Computed values

- rock-salt cobalt(II) oxide (Fm-3m, #225): r2SCANh calculated smallest valence-to-conduction band separation at the same k-point 3.22 eV
- cubic silver oxide (110) on top of orthorhombic lead zirconate (100): r2SCAN+rVV10 ideal work of separation (W_sep) 1.36 J m-2, d_min (film–substrate) 2.11 Å, interface dipole -0.02 eV
- F4 Ge1 Mg1 (C2, #5): r2SCAN and r2SCAN+rVV10 static dielectric constant 6.0
- Al1 As2 B2 P1 (Imm2, #44), P = 5 GPa: SCAN calculated electronic band gap 0.85 eV
- Bi1 Cu1 Sn1 (F-43m, #216), neutral antisite bismuth on the tin sublattice, 24 atoms/cell: r2SCAN average outward displacement of the defect's nearest neighbors 0.052 Å, maximum host-atom displacement Δr_max 0.052 Å
- C2 Co1 Sm1 (Amm2, #38): r2SCAN EFG tensor eigenvalue V_zz for Co 8.89 ×10²¹ V/m², quadrupole asymmetry parameter for cobalt 0.28, magnitude of the Co quadrupole coupling constant 90.2 MHz, Co NQR frequency ν_NQR (highest line) 19.2 MHz, EFG tensor eigenvalue V_zz for C -2.94 ×10²¹ V/m², quadrupole asymmetry parameter for carbon 0.93
- MoMn3As3 (P-1): r2SCAN+rVV10 (remark: the magnetic order is undecided) largest atomic magnetic moment 3.93 μ_B, μ_0M 0.00 T, spin polarization ratio at the Fermi energy (absolute value) 0.00 %, FM stabilisation energy against the most favourable competing order -37 meV per magnetic atom
- Mn1 P1 Zr1 (Pnma, #62): r2SCAN ΔH_f -1.10 eV atom⁻¹
- hexagonal potassium bismuthide (0001)/cubic cesium hexachloroplatinate (111) junction: r2SCAN+rVV10 with HSE06 band edges valence band lineup (K3Bi measured from Cs2PtCl6) 2.40 eV, conduction band lineup (K3Bi measured from Cs2PtCl6) -0.589 eV
- Ga2 O6 Sr3 (I4/mmm, #139), nitrogen-for-oxygen substitution, Wyckoff position 8g (0, 0.5, 0.08), chemical potential limit giving the lowest defect formation energy: r2SCAN with HSE06 band edges defect formation energy at the valence band maximum (q = 0) 2.09 eV, defect formation energy at the valence band maximum (q = -1) 4.23 eV
- Au2 Hg1 S3 Se1 Si1 (Cm, #8): PBEsol+D3 average volume per atom 21.2 A^3/atom
- P1 Ti1 V2 (Cmcm, #63): r2SCAN interband contribution to ε_2 at 0.5 eV 46, interband contribution to ε_2 at 0.75 eV 44, interband contribution to ε_2 at 1 eV 38, interband contribution to ε_2 at 1.25 eV 35, interband contribution to ε_2 at 1.5 eV 28, interband contribution to ε_2 at 2 eV 23
- Cu1 Ga1 Mg2 S4 (I-42m, #121), p-type carriers: r2SCAN + SOC Seebeck coefficient at 600 K and a carrier concentration of 1e+18 cm⁻³ 849 μV K⁻¹, Seebeck coefficient at 600 K and a carrier concentration of 1e+19 cm⁻³ 651 μV K⁻¹, Seebeck coefficient at 600 K and a carrier concentration of 1e+20 cm⁻³ 453 μV K⁻¹, Seebeck coefficient at 600 K and a carrier concentration of 1e+21 cm⁻³ 260 μV K⁻¹
- Na3PuS4 (P2/c): r2SCAN magnetization M 0.38 μB/atom
- Al5 Cu2, (101)-oriented film, about 8 Å thick, with platinum in place of the outermost copper: HSE06 E_vac − E_F 4.29 eV
- BiInTa2O8 (P-1): r2SCAN elastic modulus c11 277 GPa, elastic modulus c12 101 GPa, elastic modulus c13 110 GPa, elastic modulus c22 225 GPa, elastic modulus c23 91.5 GPa, elastic modulus c33 233 GPa
- Ga1 Ni9 Ti2 (P4/mmm, #123): r2SCAN interband contribution to ε_2 at 3 eV 18, interband contribution to ε_2 at 5 eV 7.2
- full-Heusler Ni2HfSn (Fm-3m, #225): r2SCAN ΔH_f -0.47 eV atom⁻¹
- Al1 Cr4 Cu1 Se8 (F-43m, #216): r2SCAN and HSE06 high-frequency relative permittivity 9.30, ionic dielectric constant 1.93, refractive index n 3.05, refractive index anisotropy (Δn) 0.000, optical reflectivity at photon energies below E_g 0.256, electronic contribution to the polarizability 50.6 Å³ per formula unit
- Ni2 Sn1 Zr1 (P63/mmc, #194): PBEsol average volume per atom 15.6 A^3/atom [experiment: Ni2 Sn1 Zr1 (Fm-3m): volume = 15.45 Å³/atom (diffraction)]
- CsCdYF6 (P312): HSE06 lowest q = 0 optical phonon frequency ν_opt (minus sign if imaginary) 52.54 cm⁻¹
- 2H-gallium(II) sulfide, bromine-for-sulfur substitution, growth conditions giving the lowest defect formation energy: r2SCAN+rVV10 with HSE06 band edges ΔH_f (E_F = E_VBM + E_g/2) 1.01 eV
- Ge1 Pd1 U1 (Pnma, #62): r2SCAN average volume per atom 20.1 A^3/atom
- CaRhIrP2 (C2/m): r2SCAN calculated electronic band gap 0.00 eV
- amorphous (ZrO2)0.947(Al2O3)0.053: r2SCAN with HSE06's shift (remark: a learned potential made the glass) calculated E_Tauc 5.107 eV, refractive index at a wavelength of 633 nm 2.140
- Ge2 Sb1 Se3 Y6 (C2/m, #12): r2SCAN+rVV10 centre of gravity of the occupied Sb 5s states with respect to the Fermi energy -9.79 eV, per-atom electron population of the occupied Sb(5p) states 3.9, centre of gravity of the occupied Sb 5p states with respect to the Fermi energy -2.76 eV, per-atom electron population of the occupied Se(4p) states 4.7, centre of gravity of the occupied Se 4p states with respect to the Fermi energy -4.54 eV
- At1 Br2 Zr1 (Ama2, #40): HSE06 largest sphere-integrated Zr moment magnitude 0.23 μ_B
- YCuO2 (P4/mmm): r2SCAN density 6.50 g cm⁻³, formation energy ΔE_cp relative to the most competing phases 400 meV atom⁻¹, cohesive energy (E_coh) 5.64 eV atom⁻¹, density of states at the Fermi level 0.22 per eV per atom
- B1 Pd2 Rh4 Sc2 (I4/mmm, #139): PBEsol ΔH_f -0.78 eV atom⁻¹
- Al1 Bi1 Se2 (R-3m, #166): r2SCAN+rVV10 elastic modulus c11 113 GPa, elastic modulus c12 41.5 GPa, elastic modulus c13 19.8 GPa, elastic modulus c33 225 GPa, elastic modulus c44 5.5 GPa, elastic modulus c14 3.7 GPa
- Ca2 Cu3 Ni1 (P63/mmc, #194): r2SCAN magnitude of the Ni quadrupole coupling constant 11.8 MHz, Ni NQR frequency ν_NQR (highest line) 5.91 MHz, EFG tensor eigenvalue V_zz for Cu -3.16 ×10²¹ V/m², quadrupole asymmetry parameter for copper 0.96, magnitude of the Cu quadrupole coupling constant 16.8 MHz, Cu NQR frequency ν_NQR (highest line) 9.59 MHz
- Ni4 Si3 Th2 Zn1 (P-4m2, #115): r2SCAN interband contribution to ε_2 at 0.5 eV 69, interband contribution to ε_2 at 0.75 eV 54, interband contribution to ε_2 at 1 eV 33, interband contribution to ε_2 at 1.25 eV 24, interband contribution to ε_2 at 1.5 eV 17, interband contribution to ε_2 at 2 eV 18